PBEsol+SOC run on HfNbC₂ (space group P4/mmm, No. 123), (1+1) SL finished: calculated band gap = 0.0 eV
r2SCAN run on Li₂MgBr₄ (space group Pmn2₁, No. 31) (remark: without LO-TO splitting) finished: highest zone-center phonon = 338 cm⁻¹
r2SCAN+rVV10 run on NaZn₂GaTe₄ (space group I4̄2m, No. 121) finished: electron effective mass = 0.15 electron masses
phonons alone in r2SCAN, at 300 K run on Th₂Mo₂C₃ (space group C2/m, No. 12) finished: mean free path of electrons at 300 K in r2SCAN = 7.3 nm
HSE06 run on Bi2GeTe3 (space group P4/mmm) finished: calculated band gap = 0.0 eV
LDA run on ZrSiC₂ (space group P3m1, No. 156) finished: formation energy = 0.0 eV per atom
the learned potential PET-MAD, at its own relaxed structure and not DFT's run on LiMoSbO₆ (space group P3, No. 143) finished: volume in a learned potential, at its own relaxed structure = 12.23 Å³ per atom, formation energy in a learned potential, at its own relaxed structures = -1.782 eV per atom, energy above rivals in a learned potential, at its own relaxed structures = 161 meV per atom
HSE06 defect energies in mass-action equilibrium run on CuScO₂ doped to 10^19.4 cm⁻³ with calcium, grown at 1100 °C in 10^−1 bar of hydrogen with anion and copper shares of 0.5 and 1 respectively, and subsequently annealed at 400 °C (remark: hydrogen from H2 or its compound with the anion, whichever gives it the lower chemical potential) finished: supersaturation = -0.246 eV
r2SCAN run on TlNp₂O₆ (space group P4bm, No. 100) finished: density = 8.28 g/cm³, cohesive energy = 5.85 eV/atom
PBE run on BaVS3 (space group Cmmm) finished: density = 4.36 g/cm³, energy above competing phases = 113 meV/atom, cohesive energy = 4.58 eV/atom, states at Fermi level = 0.30 per eV per atom; vs expt.: BaVS3 (hexagonal, P63/mmc): density = 4.28 g/cm³ (X-ray diffraction)
r2SCAN+rVV10 run on (0 0 1) Ba₃IrC surface (space group Pmmm, No. 47) finished: surface energy = 0.4 J/m²
LDA run on wurtzite CdTe (space group P63mc), -3% biaxial strain in the (0001) plane, other dimensions held finished: calculated smallest direct gap = 0.874 eV; vs expt.: CdTe (wurtzite, P63mc): band gap = 1.53 eV (nanostructure, micro-photoluminescence)
HSE06 run on chalcopyrite magnesium silicon phosphide (space group I4̄2d, No. 122) finished: calculated band gap = 2.0 eV; vs expt.: band gap = 2.34 eV (chalcopyrite, UV-vis-NIR transmittance)
r2SCAN+rVV10, from the elastic constants run on Al₃AsO₆ (space group R3̄, No. 148) finished: longitudinal sound speed of a polycrystal = 6.04 km/s, shear sound speed of a polycrystal = 3.54 km/s, Debye temperature from the elastic constants = 423 K
MACE-MPA-0 (machine-learned potential) run on HfTiSnSiO₈ (space group Pmmm, No. 47) finished: lowest optical phonon at the zone centre (negative if imaginary) = -226.7 cm⁻¹
HSE06 run on K3Rh(OH)6 (space group R-3c) finished: calculated least direct gap = 4.28 eV
HSE06 run on ZnBeP₂Se₆ (space group R3, No. 146) finished: calculated least direct gap = 2.60 eV
r2SCAN+U run on Cd2V2O7 (space group C2/m) finished: density = 4.71 g/cm³, energy above competing phases = -41 meV/atom
PBEsol run on AlBPSb (space group P3m1, No. 156), at p = 12 GPa finished: change in volume = -10.04 %
PBEsol with the coupling to phonons run on Ni₃CdZn₂ (space group P4/mmm, No. 123) finished: Sommerfeld coefficient γ = 5.05 mJ/(mol K²)
r2SCAN run on AgMo6Se8 (space group R-3) finished: density = 6.94 g/cm³, energy above competing phases = 41 meV/atom, cohesive energy = 4.35 eV/atom, states at Fermi level = 0.68 per eV per atom
MACE-MPA-0 (machine-learned potential) run on Pb₃Hf₂O₇ (space group I4/mmm, No. 139) finished: lowest optical phonon at the zone centre (negative if imaginary) = -90.71 cm⁻¹
r2SCAN+rVV10 run on Ag5Au3Hg4P8 (space group Pmm2) finished: volume = 21 Å³ per atom
r2SCAN run on cesium selenate (Cs₂SeO₄) (space group Pnma, No. 62) finished: density = 4.44 g/cm³, energy above competing phases = -180 meV/atom, cohesive energy = 3.74 eV/atom; vs expt.: density = 4.4528 g/cm³ (293 K)
PET-OMAD-S (machine-learned potential) run on WC-type molybdenum phosphide, at p = 8 GPa finished: volume = 14 Å³ per atom; vs expt.: MoP (P-6m2) at ambient pressure: volume = 14.35 Å³/atom (diffraction)
r2SCAN run on TaZrC₂ (space group P4/mmm, No. 123) finished: density of states within about 0.2 eV of the Fermi level = 0.268 states/eV per atom, mean Fermi velocity = 8.004 10⁵ m/s
PBE run on WRuGe₂ (space group Fm3̄m, No. 225) finished: lowest optical phonon at the zone centre (negative if imaginary) = 55.52 cm⁻¹
r2SCAN run on Cs₂HgSiF₆ (space group Fm3̄m, No. 225) finished: volume = 20 Å³ per atom
r2SCAN+rVV10 run on Cs3SbS2F4 (space group P-1) finished: density = 4.10 g/cm³, energy above competing phases = 79 meV/atom, cohesive energy = 3.64 eV/atom
r2SCAN run on LiTi₃C₂ (space group P6₃/mmc, No. 194) finished: volume = 14 Å³ per atom
r2SCAN run on lead(II) arsenate (Pb₃(AsO₄)₂) (space group R3̄m, No. 166) finished: volume = 14 Å³ per atom; vs expt.: Pb3(AsO4)2 (P21/c): volume = 15.04 Å³/atom (diffraction)
PBEsol run on AlGa3N4 (space group P-43m) finished: density = 5.439 g/cm³, mean distance to the nearest neighbour = 1.915 Å, lattice constant a = 4.468 Å, mean distance from the Ga site to its 4 nearest neighbours = 1.948 Å